Q: What does r2SCAN+rVV10 give for a hexagonal Mn<sub>5</sub>Ge<sub>3</sub> (0001)/InSe (0001) [P6<sub>3</sub>/mmc] stack?
A: The shortest distance across is 2.58 Å and the interface dipole is -1.49 eV.

Task: estimate the r2SCAN meta-GGA result for NiFeCr4S8 in F-43m.
Answer: electrons per atom (filled shells, Ni 3d) 8.6, band centre from the Fermi level (filled shells, Ni 3d) -1.87 eV, electrons per atom (filled shells, Fe 3d) 6.2, band centre from the Fermi level (filled shells, Fe 3d) -4.20 eV, electrons per atom (filled shells, Cr 3d) 4.7 and band centre from the Fermi level (filled shells, Cr 3d) -2.59 eV

Task: estimate the r2SCAN with HSE06 band edges result for a Ge<sub>P</sub> center in Al<sub>2</sub>Ca<sub>5</sub>P<sub>6</sub> in Pbam (site 4h at 0.01 0.41 0.5, in the growth that favours it most).
Answer: formation energy with Fermi level at valence band top (charge +1) 0.68 eV, formation energy with Fermi level at valence band top (charge 0) 0.87 eV and formation energy with Fermi level at valence band top (charge -1) 1.54 eV

Q: What does r2SCAN+SOC give for mobile electrons in BaMo<sub>2</sub>O<sub>11</sub>Se<sub>2</sub> in Cmc2<sub>1</sub>?
A: The highest power factor over relaxation time (300 K) is 5.1 ×10¹⁰ W/(m K² s), the highest power factor over relaxation time (600 K) is 5.6 ×10¹⁰ W/(m K² s) and the highest power factor over relaxation time (900 K) is 4.7 ×10¹⁰ W/(m K² s).

Task: estimate the DFT (PBEsol) result for In substituting for Zn in MgZnSi2O6 in C2/c (1 in 4) (remark: doubtful: the cell isn't fully relaxed).
Answer: net spin moment of the cell 0.780 μB and largest spin moment on one atom 0.185 μB

Q: What does r2SCAN meta-GGA give for Heusler TiRu<sub>2</sub>Si?
A: The density is 8.72 g/cm³, the energy above competing phases is -141 meV/atom and the cohesive energy is 6.45 eV/atom.

Task: estimate the MACE-MPA-0 (machine-learned potential) result for BaLaZn4 in P6/mmm.
Answer: shear modulus (Hill average) 19.47 GPa, Young's modulus (Hill average) 49.81 GPa, elastic constant C11 73.86 GPa, elastic constant C12 26.22 GPa, elastic constant C13 25.24 GPa and elastic constant C33 46.11 GPa

Task: estimate the r2SCAN meta-GGA result for Os<sub>6</sub>Y<sub>2</sub>Ba<sub>2</sub>NaSi<sub>6</sub> in I4/mmm.
Answer: bulk modulus 43 GPa

In the lab, ZnP2O6 (C2/c) shows a volume of 11.31 Å³/atom (diffraction).
Q: What does HSE06 hybrid DFT give for α-ZnP<sub>2</sub>O<sub>6</sub> in C2/c?
A: The volume is 12 Å³ per atom.

Q: What does r2SCAN+rVV10 give for GeNb<sub>3</sub>Te<sub>6</sub> in Pnma?
A: The bulk modulus is 38 GPa.

Task: estimate the r2SCAN meta-GGA result for AlScCO in R-3m (at 600 K).
Answer: lattice thermal conductivity (a) 8.2 W/(m K), lattice thermal conductivity (b) 8.2 W/(m K) and lattice thermal conductivity (c) 7.6 W/(m K)

Q: What does r2SCAN+rVV10 give for K3NdSm2Te6 in C2/m?
A: The nearest neighbours (Sm–Te) is 3.15 Å, the nearest neighbours (Nd–Te) is 3.18 Å and the nearest neighbours (K–Te) is 3.47 Å.

Task: estimate the r2SCAN meta-GGA result for RuScSb in Pnma.
Answer: reflectance (450 nm) 46 %, reflectance (550 nm) 48 %, reflectance (633 nm) 49 % and reflectance (650 nm) 48 %

Task: estimate the DFT (PBEsol) result for CoRuMo in P6<sub>3</sub>/mmc (+1.5% uniaxial strain along [1-100]).
Answer: density of states within about 0.2 eV of the Fermi level 0.669 states/eV per atom, energy relative to the unstrained cell 3.538 meV/atom and uniaxial stress, positive in tension 6.000 GPa

Task: estimate the HSE06+SOC result for mobile electrons in Ta<sub>6</sub>Sr<sub>3</sub>Si<sub>4</sub>O<sub>26</sub> in P-62m.
Answer: Seebeck coefficient at 600 K (doping 1e+18 per cm³) -679 μV/K, Seebeck coefficient at 600 K (doping 1e+19 per cm³) -480 μV/K, Seebeck coefficient at 600 K (doping 1e+20 per cm³) -280 μV/K and Seebeck coefficient at 600 K (doping 1e+21 per cm³) -82 μV/K

Q: What does r2SCAN meta-GGA give for Au on Si's site next to Ga on Si's site in diamond cubic Si in Fd-3m?
A: The binding energy (positive if they attract) (Au_Si(+1) + Ga_Si(-1) → Au_Si–Ga_Si(0)) is 0.88 eV, the binding energy (positive if they attract) (Au_Si(0) + Ga_Si(-1) → Au_Si–Ga_Si(-1)) is 0.45 eV and the binding energy (positive if they attract) (Au_Si(-1) + Ga_Si(-1) → Au_Si–Ga_Si(-2)) is 0.07 eV.

Q: What does r2SCAN+rVV10 give for a hexagonal Ti (0001)/hexagonal ZnO (11-20) stack?
A: The shortest distance across is 1.94 Å and the interface dipole is 0.226 eV.

Q: What does r2SCAN+rVV10 give for Ca1 Pa1 Rb2 S4 in P2/m?
A: The field gradient Vzz (Ca) is 1.26 ×10²¹ V/m², the field gradient's asymmetry (Ca) is 0.00, the quadrupole coupling size (Ca) is 1.25 MHz and the highest NQR line (Ca) is 0.267 MHz.

Q: What does r2SCAN meta-GGA give for Li<sub>3</sub>CmSe<sub>3</sub> in R-3?
A: The calculated band gap with spin-orbit coupling is 2.37 eV.

Task: estimate the r2SCAN+rVV10 result for Zn<sub>2</sub>Sr<sub>3</sub>Sb<sub>4</sub> in C2/m.
Answer: interband ε2 (3 eV) 16 and interband ε2 (5 eV) 7.4

Q: What does r2SCAN and r2SCAN+rVV10 give for BaAu2GeSeS3 in P1?
A: The highest polar longitudinal frequency is 382 cm-1.

Q: What does r2SCAN+rVV10 with HSE06 band edges give for a V<sub>Sb</sub> center in Sb<sub>2</sub>Te<sub>3</sub> in C2/m (site 4i at 0.02 0 0.29, in the growth that favours it most)?
A: The formation energy with Fermi level at valence band top (charge +1) is 0.33 eV, the formation energy with Fermi level at valence band top (charge 0) is 0.69 eV, the formation energy with Fermi level at valence band top (charge -1) is 0.70 eV and the formation energy with Fermi level at valence band top (charge -3) is 1.12 eV.

Task: estimate the r2SCAN meta-GGA result for the (1 0 0) surface of Al<sub>2</sub>Ni in I4/mmm (4.0 Å film).
Answer: density of states within about 0.2 eV of the Fermi level 0.559 states/eV per atom

Q: What does r2SCAN meta-GGA give for Cr<sub>3</sub>FeTe<sub>6</sub> in P-31c?
A: The net magnetic moment is 1.2 μB per atom.

Task: estimate the r2SCAN+rVV10 result for CaGeP2 in I-42d.
Answer: formation energy -0.6 eV per atom

Q: What does r2SCAN+rVV10 give for Sr4SbPO in I4mm (at 300 K)?
A: The lattice thermal conductivity (a) is 1.9 W/(m K), the lattice thermal conductivity (b) is 1.9 W/(m K) and the lattice thermal conductivity (c) is 1.3 W/(m K).

Task: estimate the r2SCAN meta-GGA result for Al<sub>4</sub>CdAs<sub>4</sub>Se in R3m (at 300 K).
Answer: lattice thermal conductivity 16 W/(m K), isotopically pure lattice thermal conductivity 16 W/(m K), lattice thermal conductivity in 100 nm grains 8.4 W/(m K), lattice thermal diffusivity 10 mm²/s, isochoric heat capacity 1.56 MJ/(m³ K) and heat capacity weighted anharmonic linewidth percent of frequency 0.63

Q: What does r2SCAN meta-GGA give for MoV<sub>5</sub> in P-3m1?
A: The wavelength (dip in reflectance) is 440 nm and the reflectance (dip in reflectance) is 53 %.

Q: What does evGW0@r2SCAN give for InGa<sub>5</sub>P<sub>4</sub>Sb<sub>2</sub> in Pmm2?
A: The calculated band gap is 1.1 eV.

Task: estimate the r2SCAN+rVV10 result for MoCrS<sub>4</sub> in P-6m2.
Answer: mean phonon frequency (Cr) 273 cm-1, mean phonon frequency (Mo) 249 cm-1 and mean phonon frequency (S) 301 cm-1

Task: estimate the r2SCAN meta-GGA result for Zr<sub>2</sub>O<sub>9</sub>P<sub>2</sub> in Cmce.
Answer: mean electron effective mass 2.00 electron masses

Task: estimate the r2SCAN meta-GGA result for Os<sub>4</sub>BaSb<sub>12</sub> skutterudite.
Answer: formation energy -0.2 eV per atom